Computed values

Within r2SCAN, NbWIr6 (space group P4/mmm) is found to have a volume per atom of 14.7 Å3/atom.

Within r2SCAN, BaMgAlSi2 (space group I-4m2) is found to have a modulus of the magnesium nuclear quadrupole coupling e²Qq/h of 1.79 MHz, a highest NQR transition frequency for Mg of 0.538 MHz, a principal component of the electric field gradient at the aluminum site of 0.09 ×10²¹ V/m², an electric field gradient asymmetry η at the aluminum nucleus of 0.00, a modulus of the aluminum nuclear quadrupole coupling e²Qq/h of 0.318 MHz and a highest NQR transition frequency for Al of 0.095 MHz.

Be4IrAl (space group F-43m) was studied in MS2, where its volume per atom equals 9.4 Å3/atom.

Within r2SCAN, AgPdSnSe4 (space group Imma) is found to have an abs. cross section per particle volume (small sphere in water, 400–700 nm) of 17 μm²/μm³ and an abs. cross section per particle volume (small sphere in water, 700–1350 nm) of 7.7 μm²/μm³.

Within MS2, erlichmanite (OsS2) is found to have a volume per atom of 14.8 Å3/atom. Experiment gives OsS2 (Pa-3) a volume of 14.79 Å³/atom (diffraction).

Within r2SCAN+rVV10, Ba6RhN2Cl3 (space group C2/m) is found to have a ΔEf of -1.53 eV atom⁻¹.

Within r2SCAN, Sr2Al2O5 (space group P-1) is found to have a mass density of 3.89 g/cc, an energy above the lowest-energy combination of other phases of 5 meV/atom and an energy of cohesion of 6.03 eV atom⁻¹.

Within r2SCAN, NbW7 (space group P4/mmm) is found to have a principal component of the electric field gradient at the niobium site of 0.82 ×10²¹ V/m², an electric field gradient asymmetry η at the niobium nucleus of 0.00, a modulus of the niobium nuclear quadrupole coupling e²Qq/h of 6.35 MHz and a highest NQR transition frequency for Nb of 1.06 MHz.

Within r2SCAN, Ta2Co2Ir (space group P4/mbm) is found to have a shear modulus of 130 GPa, an E of 334 GPa, a Poisson ratio of 0.29, a mass density of 15.9 g/cc, a modulus of hydrostatic compression of 260 GPa and an elastic anisotropy index Aᵁ of 0.08.

Within the study of a defect (r2SCAN+rVV10, against HSE06's band edges), interstitial silicon in BaBi2O4 (space group C2/m) is found to have a ΔEf of the defect at midgap under optimal growth conditions for its formation of 2.96 eV and an interstitial E_f at EF = Eg/2 (elemental chemical potential) of -3.03 eV.

Within r2SCAN+rVV10, SbP3Se9 (space group Cc) is found to have a principal component of the electric field gradient at the antimony site of -18.1 ×10²¹ V/m², an electric field gradient asymmetry η at the antimony nucleus of 0.24, a modulus of the antimony nuclear quadrupole coupling e²Qq/h of 237 MHz and a highest NQR transition frequency for Sb of 70.4 MHz.

Within MACE-MPA-0 (machine-learned potential), Mn3NiN (space group P-4m2) (remark: doubtful) is found to have a bulk modulus B0 of 108 GPa.

BeZn2S3 (space group Imm2) (3 GPa) was studied in r2SCAN (remark: without LO-TO splitting), where its ω_max(Γ) equals 561 cm⁻¹.

Within r2SCAN+U, ZnW2O6 (space group Cc) is found to have a volume magnetization μ0M of 0.11 T.

A selenium-on-phosphorus substitution in beta-CdP2 (Wyckoff position 8b at (0.02, 0.02, 0.63), most favourable chemical potential limit for the defect) was studied in r2SCAN with HSE06 band edges (remark: further charges may be stable), where its defect formation energy of the +1 charge state for EF at the valence band edge equals 0.40 eV, its defect formation energy of the 0 charge state for EF at the valence band edge equals 1.98 eV and its defect formation energy of the -1 charge state for EF at the valence band edge equals 3.54 eV.

Within r2SCAN+rVV10, defect chalcopyrite CdAl2Te4 (space group I-4) is found to have an average volume of cadmium atoms by Bader partitioning of 23.9 Å3, an average volume of aluminum atoms by Bader partitioning of 8.6 Å3 and an average volume of tellurium atoms by Bader partitioning of 46.2 Å3.

Within LDA, ordered Al0.25Ga0.75P0.5Sb0.5 (space group C2) (remark: doubtful: it includes the strain energy of another functional's geometry) is found to have a mixing enthalpy with respect to I-42d Al2PSb and I-42d Ga2PSb of 3.113 meV/atom.

AuAsO2 (space group C2) (T = 300 K) was studied in r2SCAN+rVV10, where its lattice contribution to the thermal conductivity equals 2.4 W m-1 K-1, its isotope-pure lattice thermal conductivity (LTC) equals 2.4 W m-1 K-1, its polycrystalline lattice thermal conductivity (100 nm grain size) equals 1.8 W m-1 K-1, its lattice thermal diffusivity (D_lat) equals 1.2 mm²/s, its isochoric volumetric heat capacity equals 1.90 MJ/(m³ K) and its mode-heat-capacity-weighted average anharmonic linewidth as a percentage of frequency equals 2.4.

Within r2SCAN, Hf2TaRh (space group P4/mmm) is found to have a DOS at EF with SOC of 0.69 per eV per atom and an atomization energy per atom with SOC of 6.66 eV atom⁻¹.

Sn on In's site in CuMg2InS4 (space group I-42m) was studied in r2SCAN with HSE06 band edges, where its 300 K emission peak width (FWHM) for capture of a VBM hole by the 0 charge state equals 0.41 eV.

Within LDA, ordered Hg0.75Zn0.25S0.5Se0.5 (space group P3m1) (under uniaxial strain of +1% in the [1-100] direction) is found to have a volume per atom of 24.9 Å3/atom.

Ir4PtGa5 (space group P4/mmm) was studied in r2SCAN, where its bulk modulus B0 equals 230 GPa.

Within r2SCAN, the Bi3IrO7(001) surface (space group Cmcm) (Bi2O3-terminated, with 2 O beneath and, on the other side, terminated by 2 O, with BiIr beneath) is found to have a mean surface excess energy per unit area of 0.68 J m-2 and an average tensile surface stress (τ11 + τ22)/2 of 1.1 N/m.

Within HSE06 + spin-orbit coupling, n-type carriers in rutile GeO2 (space group P42/mnm) is found to have an absolute Seebeck coefficient S(T = 300 K) at doping level N = 1e+18 cm⁻³ of -328 μV/K, an absolute Seebeck coefficient S(T = 300 K) at doping level N = 1e+19 cm⁻³ of -148 μV/K and an absolute Seebeck coefficient S(T = 300 K) at doping level N = 1e+20 cm⁻³ of -40 μV/K.